formula, symmetry, method, remark, mean atomic volume [Å³/atom], measured
KAg₂MoCl₈, P1̄, r2SCAN+U+rVV10, -, 24.6, -
PdInF₅, P2₁/c, DFT (r2SCAN), -, 12.5, -
Na₃Bi₃PaTe₈, R3̄m, r2SCAN+rVV10, -, 34.2, -
BaSrNi, C2/m, r2SCAN+rVV10, -, 39.8, -
HfNiAl, P6̄2m, DFT (r2SCAN), -, 15.4, -
hexagonal barium zirconium selenide, -, r2SCAN+rVV10, -, 28.4, -
rutile titanium(IV) oxide, P4₂/mnm, DFT (r2SCAN), -, 10.4, volume 10.41 Å³/atom (diffraction)
NbCoNiSi₂, F222, DFT (r2SCAN), doubtful, 12.7, -
Hg₅Cu₃, P4/mmm, optB88-vdW, -, 19.3, -
tetragonal Fe2B, I4/mcm, revTPSS, -, 8.8, volume 9.24 Å³/atom (diffraction)
SrSbO₃, C2/m, hybrid DFT (HSE06), -, 14.3, -
phe-beryllium phosphorus nitride, -, hybrid DFT (HSE06), -, 9.2, -
Cd4S2SeTe, C2/m, DFT (LDA), -, 21.9, -
KAlSeTe, P222₁, DFT (r2SCAN), -, 32.4, -
CsCuPaTe₄, P2₁/m, r2SCAN+rVV10, -, 32.9, -
Mg3GaN, Pm-3m, DFT (r2SCAN), -, 15.4, -